Calculated properties

BaH$_{2}$ (space group Fm$\bar{3}$m); PET-OMAD-S (machine-learned potential) (remark: without LO-TO splitting); maximum zone-center phonon frequency (no LO-TO splitting): 766 cm⁻¹
A15 V3Sn (space group Pm-3n); PBEsol (remark: without LO-TO splitting); maximum zone-center phonon frequency (no LO-TO splitting): 264 cm⁻¹
alpha-Zr (space group P6$_{3}$/mmc), at p = 4 GPa; optB86b-vdW (remark: without LO-TO splitting); maximum zone-center phonon frequency (no LO-TO splitting): 179 cm⁻¹
KF (space group Fm-3m); PBEsol (remark: without LO-TO splitting); maximum zone-center phonon frequency (no LO-TO splitting): 184 cm⁻¹ [expt.: highest zone-centre phonon 185.8 cm⁻¹]
Zn$_{2}$SSe (space group P3m1); SevenNet-0 (machine-learned potential) (remark: without LO-TO splitting); maximum zone-center phonon frequency (no LO-TO splitting): 261 cm⁻¹
CsLi$_{2}$BaCl$_{5}$ (space group P4/mmm); r2SCAN+rVV10 (remark: without LO-TO splitting); maximum zone-center phonon frequency (no LO-TO splitting): 387 cm⁻¹
cubic ReO3 (space group Pm-3m), at 5 GPa; MACE-MPA-0 (machine-learned potential) (remark: without LO-TO splitting); maximum zone-center phonon frequency (no LO-TO splitting): 745 cm⁻¹
NaAlSiO$_{4}$ (space group P2$_{1}$3); r2SCAN+rVV10 (remark: without LO-TO splitting); maximum zone-center phonon frequency (no LO-TO splitting): 1131 cm⁻¹
tetragonal BaO$_{2}$, biaxially strained by +2.4% in the (001) plane; r²SCAN (remark: without LO-TO splitting); maximum zone-center phonon frequency (no LO-TO splitting): 916 cm⁻¹ [expt.: unstrained BaO2 (I4/mmm): highest zone-centre phonon 843 cm⁻¹ (powder, Raman)]
GeSiP$_{2}$ (space group Cm); PET-OMat-S+D3(BJ) (machine-learned potential) (remark: without LO-TO splitting); maximum zone-center phonon frequency (no LO-TO splitting): 489 cm⁻¹
Rb$_{2}$MoSe$_{4}$ (space group P2$_{1}$/m); r2SCAN+rVV10 (remark: without LO-TO splitting); maximum zone-center phonon frequency (no LO-TO splitting): 357 cm⁻¹
Li$_{4}$BN$_{2}$Cl (space group P4/mmm); r²SCAN (remark: without LO-TO splitting); maximum zone-center phonon frequency (no LO-TO splitting): 1743 cm⁻¹
rock-salt BaS (space group Fm-3m), +0.75% biaxial strain in the (111) plane; PBEsol (remark: without LO-TO splitting); maximum zone-center phonon frequency (no LO-TO splitting): 145 cm⁻¹ [expt.: unstrained BaS (Fm-3m): highest zone-centre phonon 150 cm⁻¹ (infrared reflection TO mode)]
B1 AgCl, at p = 2 GPa; LDA (remark: without LO-TO splitting); maximum zone-center phonon frequency (no LO-TO splitting): 144 cm⁻¹ [expt.: AgCl (Fm-3m) at ambient pressure: highest zone-centre phonon 119 cm⁻¹ (25 K, far-infrared reflection)]
Pb2SnBrF5 (space group P4mm); r2SCAN+rVV10 (remark: without LO-TO splitting); maximum zone-center phonon frequency (no LO-TO splitting): 387 cm⁻¹
gamma-MoC (space group P-6m2), at 2.5 GPa; PBEsol (remark: without LO-TO splitting); maximum zone-center phonon frequency (no LO-TO splitting): 615 cm⁻¹
NbRu$_{2}$Al (space group P4/mmm); SevenNet-0 (machine-learned potential) (remark: without LO-TO splitting); maximum zone-center phonon frequency (no LO-TO splitting): 257 cm⁻¹
InGaPAs (space group R3m); PBEsol (remark: without LO-TO splitting); maximum zone-center phonon frequency (no LO-TO splitting): 339 cm⁻¹
RhCuTi2 (space group P4/mmm); PBEsol (remark: without LO-TO splitting); maximum zone-center phonon frequency (no LO-TO splitting): 281 cm⁻¹
MgSiSe$_{3}$ (space group R$\bar{3}$); PET-OMAD-S (machine-learned potential) (remark: without LO-TO splitting); maximum zone-center phonon frequency (no LO-TO splitting): 396 cm⁻¹
CaCu5 (space group P6/mmm); PET-OMAD-S (machine-learned potential) (remark: without LO-TO splitting); maximum zone-center phonon frequency (no LO-TO splitting): 261 cm⁻¹
YAlN2 (space group P3m1); PBEsol (remark: without LO-TO splitting); maximum zone-center phonon frequency (no LO-TO splitting): 705 cm⁻¹
CoAl$_{3}$ (space group P4/mmm); EAM (force field) (remark: without LO-TO splitting); maximum zone-center phonon frequency (no LO-TO splitting): 301 cm⁻¹
antifluorite Li$_{2}$S, at p = 10 GPa; PET-OMAD-S (machine-learned potential) (remark: without LO-TO splitting); maximum zone-center phonon frequency (no LO-TO splitting): 481 cm⁻¹ [expt.: Li2S (Fm-3m) at ambient pressure: highest zone-centre phonon 373 cm⁻¹ (powder, Raman spectroscopy)]